First-principles data

HSE06 run on KLuMo2O8 (P-3m1) finished: calculated least direct gap = 5.56 eV, calculated band gap with spin-orbit coupling = 5.53 eV, calculated least direct gap with spin-orbit coupling = 5.53 eV
HSE06 run on C8H8N2O4S2 (No. 2) finished: calculated least direct gap = 5.19 eV, calculated band gap with spin-orbit coupling = 5.19 eV
HSE06 run on CrFrBr3 (No. 12) finished: calculated least direct gap = 2.56 eV, calculated band gap with spin-orbit coupling = 2.56 eV
HSE06 run on BeCaSi2As4 (No. 82) finished: calculated least direct gap = 1.56 eV
HSE06 run on MgTe (P42/mnm) finished: calculated least direct gap = 3.32 eV, calculated band gap with spin-orbit coupling = 3.08 eV, calculated least direct gap with spin-orbit coupling = 3.08 eV; vs lab value: MgTe (zincblende, F-43m): band gap = 3.4 eV (direct, low temperature)
r²SCAN+rVV10 run on AcRbTe4 (No. 125) finished: calculated least direct gap = 1.44 eV, calculated band gap with spin-orbit coupling = 0.72 eV
r²SCAN+U run on YCoW2O8 (P2) finished: calculated least direct gap = 1.49 eV, calculated band gap with spin-orbit coupling = 1.41 eV
HSE06 run on Rb2CO3 (P21/c) finished: calculated least direct gap = 4.95 eV
HSE06 run on orthorhombic copper germanate (No. 51) finished: calculated least direct gap = 3.87 eV; vs lab value: CuGeO3 (dehydrated dioptase type, R-3): band gap = 3.47 eV (powder, 300 K, UV-VIS reflectance)
HSE06 run on FrHCl6 (C2/m) finished: calculated least direct gap = 3.85 eV, calculated band gap with spin-orbit coupling = 3.79 eV, calculated least direct gap with spin-orbit coupling = 3.83 eV
GW (G0W0@r²SCAN) run on Al6Ge5 (No. 167) finished: calculated least direct gap = 1.11 eV, quasiparticle weight at valence top = 0.76, quasiparticle weight at conduction bottom = 0.77, calculated band gap with spin-orbit coupling = 0.81 eV, calculated least direct gap with spin-orbit coupling = 1.09 eV
DD-RSH-CAM run on olivine ZnTm2S4, structure relaxed at the r²SCAN level (remark: 4f levels left out) finished: calculated least direct gap = 3.90 eV; vs lab value: band gap = 3.6 eV (olivine type)
HSE06 run on FeBaPoO6 (No. 5) finished: calculated least direct gap = 1.90 eV, calculated band gap with spin-orbit coupling = 1.78 eV
HSE06 run on BiLa3S6 (No. 148) finished: calculated least direct gap = 3.21 eV, calculated band gap with spin-orbit coupling = 2.33 eV, calculated least direct gap with spin-orbit coupling = 2.50 eV
HSE06 run on RbCO2N4 (C2/c) finished: calculated least direct gap = 2.71 eV, density = 2.54 g/cm³, energy above competing phases = 708 meV/atom
r²SCAN+U+rVV10 run on Mn2BiI8 (No. 12) finished: calculated least direct gap = 0.92 eV, calculated band gap with spin-orbit coupling = 0.64 eV
HSE06 run on ScCdAgCl6 (No. 163) finished: calculated least direct gap = 4.37 eV, calculated band gap with spin-orbit coupling = 4.31 eV
r²SCAN run on CaSrOTe (No. 129) finished: calculated least direct gap = 2.22 eV, calculated band gap with spin-orbit coupling = 2.05 eV
HSE06 run on BiK2F8 (No. 12) finished: calculated least direct gap = 3.84 eV, calculated band gap with spin-orbit coupling = 3.84 eV
r²SCAN+U run on VZnP2O7 (No. 2) finished: calculated least direct gap = 1.98 eV
HSE06 run on AlSb2Te2Cl4 (P-1) finished: calculated least direct gap = 1.42 eV
r²SCAN+rVV10 run on Y5FrTe8 (No. 12) finished: calculated least direct gap = 1.38 eV, calculated band gap with spin-orbit coupling = 0.96 eV, calculated least direct gap with spin-orbit coupling = 1.13 eV
r²SCAN run on Bi2Ag4O5 (No. 52) finished: calculated least direct gap = 2.10 eV
HSE06 run on indium monosulfide (InS) (No. 156) finished: calculated least direct gap = 2.12 eV, calculated band gap with spin-orbit coupling = 0.97 eV; vs lab value: InS (Pnnm): band gap = 1.9 eV (single crystal, 300 K, optical measurements); InS (orthorhombic, Pnnm): smallest direct gap = 2.58 eV (single crystal, 10 K, optical absorption)